DFT results

We ran DFT-r2SCAN on MgZn3Se4 [I-42m] and found that its average linear thermal expansion coefficient at 100 K is 3.3 10⁻⁶/K, its average linear thermal expansion coefficient at 200 K is 6.5 10⁻⁶/K, its average linear thermal expansion coefficient at room temperature is 7.4 10⁻⁶/K, its average linear thermal expansion coefficient at 400 K is 7.7 10⁻⁶/K, its average linear thermal expansion coefficient at 500 K is 7.9 10⁻⁶/K and its average linear thermal expansion coefficient at 700 K is 8.0 10⁻⁶/K.
We ran DFT-r2SCAN on D022 TaAl3 and found that its average linear thermal expansion coefficient at 1000 K is 9.7 10⁻⁶/K and its average linear thermal expansion coefficient at 1300 K is 9.8 10⁻⁶/K.
We ran r2SCAN+rVV10 on ordered AlSb0.5As0.5 [No. 115] and found that its average linear thermal expansion coefficient at 100 K is 0.9 10⁻⁶/K, its average linear thermal expansion coefficient at 200 K is 3.5 10⁻⁶/K, its average linear thermal expansion coefficient at room temperature is 4.5 10⁻⁶/K, its average linear thermal expansion coefficient at 400 K is 5.0 10⁻⁶/K, its average linear thermal expansion coefficient at 500 K is 5.2 10⁻⁶/K and its average linear thermal expansion coefficient at 700 K is 5.4 10⁻⁶/K.
We ran r2SCAN+rVV10 on ordered Cd0.75Zn0.25Se [No. 215] and found that its average linear thermal expansion coefficient at 1000 K is 5.2 10⁻⁶/K and its average linear thermal expansion coefficient at 1300 K is 5.2 10⁻⁶/K.
We ran DFT-r2SCAN on CuMoO4 [No. 2] and found that its average linear thermal expansion coefficient at 100 K is 9.8 10⁻⁶/K, its average linear thermal expansion coefficient at 200 K is 13.1 10⁻⁶/K, its average linear thermal expansion coefficient at room temperature is 14.2 10⁻⁶/K, its average linear thermal expansion coefficient at 400 K is 14.7 10⁻⁶/K and its average linear thermal expansion coefficient at 500 K is 14.9 10⁻⁶/K.
When Mg31ZnO32 [No. 221] is calculated with DFT-r2SCAN, the average linear thermal expansion coefficient at 1000 K is 13.9 10⁻⁶/K and the average linear thermal expansion coefficient at 1300 K is 14.0 10⁻⁶/K.
When GeTe2 [No. 122] is calculated with r2SCAN+rVV10, the average linear thermal expansion coefficient at 100 K is 9.3 10⁻⁶/K, the average linear thermal expansion coefficient at 200 K is 9.7 10⁻⁶/K, the average linear thermal expansion coefficient at room temperature is 9.8 10⁻⁶/K, the average linear thermal expansion coefficient at 400 K is 9.8 10⁻⁶/K, the average linear thermal expansion coefficient at 500 K is 9.8 10⁻⁶/K and the average linear thermal expansion coefficient at 700 K is 9.9 10⁻⁶/K.
When B2 RuAl is calculated with DFT-r2SCAN, the average linear thermal expansion coefficient at 100 K is 3.8 10⁻⁶/K, the average linear thermal expansion coefficient at 200 K is 6.8 10⁻⁶/K, the average linear thermal expansion coefficient at room temperature is 7.9 10⁻⁶/K, the average linear thermal expansion coefficient at 400 K is 8.3 10⁻⁶/K, the average linear thermal expansion coefficient at 500 K is 8.6 10⁻⁶/K and the average linear thermal expansion coefficient at 700 K is 8.9 10⁻⁶/K.
We ran DFT-r2SCAN on ordered ZnSe0.75S0.25 [No. 160] and found that its average linear thermal expansion coefficient at 1000 K is 8.5 10⁻⁶/K and its average linear thermal expansion coefficient at 1300 K is 8.5 10⁻⁶/K.
When high-pressure δ-V2O5 is calculated with DFT-r2SCAN, the average linear thermal expansion coefficient at 100 K is 3.6 10⁻⁶/K, the average linear thermal expansion coefficient at 200 K is 6.9 10⁻⁶/K, the average linear thermal expansion coefficient at room temperature is 8.3 10⁻⁶/K, the average linear thermal expansion coefficient at 400 K is 8.9 10⁻⁶/K, the average linear thermal expansion coefficient at 500 K is 9.3 10⁻⁶/K and the average linear thermal expansion coefficient at 700 K is 9.7 10⁻⁶/K. In experiments on V2O5 (Pmmn), the linear thermal expansion coefficient is 17.2 10⁻⁶/K (303 to 902 K, X-ray powder diffraction).
We ran DFT-r2SCAN on Fe2Si [No. 164] and found that its average linear thermal expansion coefficient at 100 K is 4.4 10⁻⁶/K, its average linear thermal expansion coefficient at 200 K is 9.2 10⁻⁶/K, its average linear thermal expansion coefficient at room temperature is 10.9 10⁻⁶/K, its average linear thermal expansion coefficient at 400 K is 11.7 10⁻⁶/K, its average linear thermal expansion coefficient at 500 K is 12.2 10⁻⁶/K and its average linear thermal expansion coefficient at 700 K is 12.7 10⁻⁶/K.
When Y3GaO6 [No. 36] is calculated with DFT-r2SCAN, the average linear thermal expansion coefficient at 100 K is 3.4 10⁻⁶/K, the average linear thermal expansion coefficient at 200 K is 6.6 10⁻⁶/K, the average linear thermal expansion coefficient at room temperature is 8.1 10⁻⁶/K, the average linear thermal expansion coefficient at 400 K is 8.8 10⁻⁶/K, the average linear thermal expansion coefficient at 500 K is 9.2 10⁻⁶/K and the average linear thermal expansion coefficient at 700 K is 9.6 10⁻⁶/K. In experiments on Y3GaO6 (Cmc21), the linear thermal expansion coefficient is 10.7 10⁻⁶/K (polycrystal, 69.98% dense, 295 to 1273 K, dilatometry).